## C13H17N2 (P-1, 64 atoms per cell, 173 K, diffraction)
Measured results
volume of the unit cell: 531.1 Å³, or 8.30 Å³ per atom

## MoC (γ, Bh, P-6m2, Z = 1)
Measured results
volume of the unit cell: 20.68 Å³, or 10.34 Å³ per atom

## YOF (γ, tetragonal PbFCl type, P4/nmm, Z = 2)
Measured results
volume of the unit cell: 83.01 Å³, or 13.84 Å³ per atom

## RbCuF3 (I4/mcm, 20 atoms per cell)
Measured results
volume of the unit cell: 287 Å³, or 14.35 Å³ per atom

## IrF3 (R-3c, hexagonal axes, 24 atoms per cell, diffraction)
Measured results
volume of the unit cell: 291.1 Å³, or 12.13 Å³ per atom

## CaAl2Si2H4O10 (Pnma, 76 atoms per cell, 215 K, diffraction)
Measured results
volume of the unit cell: 673.3 Å³, or 8.86 Å³ per atom

## La3Si2 (P4/mbm, 10 atoms per cell)
Measured results
volume of the unit cell: 278.7 Å³, or 27.87 Å³ per atom

## Cs2Ca2(SO4)3 (langbeinite, P213, Z = 4)
Measured results
volume of the unit cell: 1233 Å³, or 16.23 Å³ per atom

## CeRu4Sn6 (tetragonal, I-42m, 22 atoms per cell)
Measured results
volume of the unit cell: 461.7 Å³, or 20.99 Å³ per atom

## CaIrO3 (Cmcm, 20 atoms per cell)
Measured results
volume of the unit cell: 225.9 Å³, or 11.30 Å³ per atom

## CaZn (Cmcm, 8 atoms per cell, quoted from ICSD entry 58944)
Measured results
volume of the unit cell: 216.7 Å³, or 27.09 Å³ per atom

## GdI3 (R-3, hexagonal axes, 24 atoms per cell)
Measured results
volume of the unit cell: 1027 Å³, or 42.78 Å³ per atom

## Tl4Sn5Sb8Se24 (C2/m, 82 atoms per cell, 293 K, diffraction)
Measured results
volume of the unit cell: 2251 Å³, or 27.45 Å³ per atom

## Er3Al5O12 (garnet, Ia-3d, Z = 8)
Measured results
volume of the unit cell: 1725 Å³, or 10.78 Å³ per atom

## Hf3Si3Ni2 (Cmcm, 32 atoms per cell, diffraction)
Measured results
volume of the unit cell: 491.3 Å³, or 15.35 Å³ per atom

## RbF (NaCl structure, Fm-3m, Z = 4, x-ray diffraction)
Measured results
volume of the unit cell: 178.5 Å³, or 22.31 Å³ per atom